## ZnCdAs4 (P2/m)
DFT-LDA results
calculated band-gap energy: 0.00 eV

## Ag2CuAlSe4 (I-4)
r²SCAN results
shear modulus of elasticity: 7.8 GPa
tensile modulus: 22.3 GPa
lateral contraction ratio ν: 0.44
density: 5.43 g/cm^3
bulk modulus under hydrostatic loading: 61.4 GPa
universal elastic anisotropy index: 5.2

## AcBi₃S₆ (P2₁/m), Mn-on-Bi substitution, Wyckoff position 2e at (0.34, 0.25, 0.9)
r²SCAN+rVV10 with HSE06 band edges results
remark: further charges may be stable
(3+/+) defect level above the top of the valence band: 0.17 eV
(3+/+) defect level below the bottom of the conduction band: 1.87 eV
(+/0) defect level above the top of the valence band: 0.46 eV
donor ionization energy (+/0): 1.58 eV
acceptor ionization energy (0/−): 0.81 eV
(0/−) defect level below the bottom of the conduction band: 1.23 eV

## Rb(HF)(H2PO4) (Pna21)
r²SCAN results
Rb 4p electron count per atom (filled states): 6.0
centroid of the occupied Rb 4p PDOS (E_VBM = 0): -7.62 eV
H 1s electron count per atom (filled states): 0.3
centroid of the occupied H 1s PDOS (E_VBM = 0): -7.05 eV
P 3p electron count per atom (filled states): 1.1
centroid of the occupied P 3p PDOS (E_VBM = 0): -4.86 eV

## amorphous (Ta₂O₅)₀.₈(Bi₂O₃)₀.₂
r²SCAN+rVV10 results
remark: a learned potential made the glass; this method failed its lab check; its conductivities tend to be low
thermal conductivity (Allen-Feldman, 600 K): 0.746 W/(m·K)

## YSc₂In₃Se₆ (C2/m), antisite Y on the In sublattice, 4h site at (0, 0.16, 0.5), under the most favorable growth conditions for the defect
r²SCAN+rVV10 with HSE06 band edges results
remark: further charges may be stable
E_form at the VBM (q = +2): 1.41 eV
E_form at the VBM (q = +1): 2.08 eV
E_form at the VBM (q = 0): 2.79 eV

## La₂Ir₃AlSi₄ (P4̄m2)
r²SCAN results
free-carrier plasma frequency: 4.09 eV
square root of the mean-square Fermi velocity: 4.58 ×10⁵ m/s
λ × ρ0: 14.3 ×10⁻¹⁶ Ω m²
minimum plasma frequency: 2.28 eV
plasma frequency along the direction where it is highest: 4.74 eV
ρλ along the most favorable axis: 11.0 ×10⁻¹⁶ Ω m²

## rock-salt ZnO (Fm-3m)
r²SCAN+U results
volume: 9.7 Å3/atom
expt.: ZnO (P63mc): volume = 11.80 Å³/atom (diffraction)

## Ni2In-type strontium difluoride
r²SCAN results
remark: elastically unstable
density: 4.97 g/cm^3
expt.: SrF2 (fluorite, Fm-3m): density = 4.24 g/cm³

## Zr₃Cu₂Zn (P4/mmm)
r²SCAN results
spontaneous magnetization: 0.15 T
P(EF): -3 %

## AuAlSe₂ (Ibam), Al vacancy
r²SCAN+rVV10 with HSE06 band edges results
unpaired electron number in the q = -1 state: 0.00
unpaired electron number in the q = -2 state: 1
unpaired electron number in the q = -3 state: 0.00

## Cu₂CdGeTe₂Se₂ (C2)
r²SCAN+rVV10 results
energy above the hull (EAH): 21 meV atom⁻¹
cohesive energy: 3.30 eV per atom
density: 5.93 g/cm^3
formation energy with SOC: -0.286 eV per atom